[r2SCAN meta-GGA] VPd3Pt in Cmcm: largest spin moment within a sphere = 1.54 μB
[r2SCAN meta-GGA] MgCd4Zn2Te7 in Imm2, orthorhombic, +2% uniaxial strain along [100]: hole mass (harmonic mean over directions) = 0.276 m_e, energy relative to the unstrained cell = 1.744 meV/atom, uniaxial stress, positive in tension = 0.874 GPa
[r2SCAN meta-GGA] Ca5Au2In in I4/mcm, tetragonal: states at the Fermi level = 0.54 per eV per atom
[r²SCAN+U] BaCaFeF7 in P2/c: mean on site force constant (Ba) = 87 N/m, mean on site force constant (Ca) = 140 N/m, mean on site force constant (Fe) = 362 N/m, mean on site force constant (F) = 103 N/m
[r2SCAN meta-GGA] ErMn4Al8 in I4/mmm (remark: With all its spins parallel, the crystal lies 26 meV per spin above this order in r2SCAN, which is far less than in the model. So its spins don't follow the model, and none of these values can be relied on): mean field temperature without 4f moments = 1060 K, Curie Weiss temperature without 4f moments = -873 K, magnon bandwidth = 338 meV, fastest magnon speed = 110 km/s
[r2SCAN meta-GGA] Ga2MoO4(SeO3)2 in Pnma, orthorhombic: rms displacement along one axis at 0 K (Ga) = 0.038 Å, rms displacement along one axis at 0 K (Mo) = 0.037 Å, rms displacement along one axis at 0 K (Se) = 0.037 Å, rms displacement along one axis at 0 K (O) = 0.059 Å
[HSE06 hybrid DFT] Au3In5Sn, (010) slab, about 14 Å thick ({110} on the underlying cubic axes): work function = 4.22 eV
[SevenNet-0 (machine-learned potential)] copper iron disulfide (CuFeS2) in I-4, tetragonal: volume = 18.0 Å³ per atom; vs lab value: CuFeS2 (I-42d): volume = 18.22 Å³/atom (diffraction)
[r2SCAN meta-GGA] MgNi4Ag in F-43m, cubic: reflectance (450 nm) = 54 %, reflectance (550 nm) = 59 %, reflectance (633 nm) = 64 %, reflectance (650 nm) = 64 %
[r²SCAN+SOC] MgZrNi10 in Pmmm, orthorhombic: magnetic anisotropy constant = 0.37 MJ/m³, magnetic anisotropy field = 3.1 T, magnetic hardness parameter = 2.26, bound on the energy product = 18 kJ/m³, spin magnetisation = 0.30 T
[r2SCAN meta-GGA] LiUNbO6 in P21/c: rms displacement along one axis at 298 K (Li) = 0.142 Å, rms displacement along one axis at 298 K (U) = 0.063 Å, rms displacement along one axis at 298 K (Nb) = 0.067 Å, rms displacement along one axis at 298 K (O) = 0.097 Å
[r²SCAN+rVV10 with HSE06 band edges] P-1 Fe3Al2Si3(001) on R3m InSe(0001): valence offset (film less substrate) = 0.81 eV, conduction offset (film less substrate) = 0.69 eV
[r²SCAN+rVV10] Rb3Rh2Br9 in P63/mmc, at 300 K: lattice thermal conductivity = 0.36 W/(m K), isotopically pure lattice thermal conductivity = 0.36 W/(m K), lattice thermal conductivity in 100 nm grains = 0.33 W/(m K), lattice thermal diffusivity = 0.27 mm²/s, isochoric heat capacity = 1.33 MJ/(m³ K), heat capacity weighted anharmonic linewidth percent of frequency = 6.3
[r²SCAN+SOC] CaNb4O11 in P6322, hexagonal: r2SCAN gap with the coupling = 3.18 eV
[revPBE] gamma-Ni31Si12: spin moment of Ni = 0.00 μB
[r2SCAN meta-GGA] CaZr2F10 in C2/c: calculated band gap = 6.67 eV
[HSE06+D3] ordered Sn0.5Ge0.5S0.5Se1.5 in P21/m, monoclinic, +4.5% biaxial strain in the (100) plane: lattice constant a = 6.044 Å, lattice constant b = 3.824 Å, lattice constant c = 13.20 Å, density = 5.012 g/cm³, mean distance to the nearest neighbour = 2.572 Å, shortest distance from Ge to its first shell of neighbours = 2.458 Å
[r2SCAN meta-GGA] BP(110) covered by Ni2Si: interface energy = 2.01 J/m²
[r²SCAN+rVV10 with HSE06 band edges] Au2O(SeO3)2 in Pba2, orthorhombic, N_{O}, site 4c at 0.12 0.62 0.36, in equilibrium with the phases into which the crystal would decompose: formation energy with Fermi level at valence band top (charge +1) = 4.05 eV, formation energy with Fermi level at valence band top (charge 0) = 4.43 eV, formation energy with Fermi level at valence band top (charge -1) = 6.42 eV
[PET-OMat-S (machine-learned potential)] AlB6Sb7 in R3, rhombohedral: bulk modulus = 87 GPa
[GGA-PBEsol] Sr2SnO2S2 in C2/m: volume = 19.5 Å³ per atom
[r2SCAN meta-GGA] RaPt2S4 in P21/m: energy above hull = 0.0 meV/atom, cohesive energy = 4.55 eV/atom, density = 7.57 g/cm³, formation energy with spin-orbit coupling = -1.006 eV/atom
[r²SCAN+rVV10 with HSE06 band edges] orthorhombic diantimony triselenide in Pnma, orthorhombic, H_{Se}, site 4c at 0.37 0.25 0.55 (remark: further charges may be stable): zero phonon line (hole capture at charge -1) = 0.85 eV, relaxation energy (hole capture at charge -1) = 0.50 eV, mean phonon energy (hole capture at charge -1) = 12 meV, lower bound on the Huang Rhys factor (hole capture at charge -1) = 42.8, classical barrier to nonradiative capture (hole capture at charge -1) = 0.06 eV
[r²SCAN+rVV10 with HSE06 band edges] C20H10BF2N3S4 in P-1, triclinic, V_{N}, site 2i at 0.26 0.86 0.28: zero phonon line (electron capture at charge 0) = 1.30 eV, relaxation energy (electron capture at charge 0) = 0.20 eV, mean phonon energy (electron capture at charge 0) = 126 meV, classical barrier to nonradiative capture (electron capture at charge 0) = 1.51 eV, emission peak if radiative (electron capture at charge 0) = 1.10 eV, emission width at 300 K (electron capture at charge 0) = 0.38 eV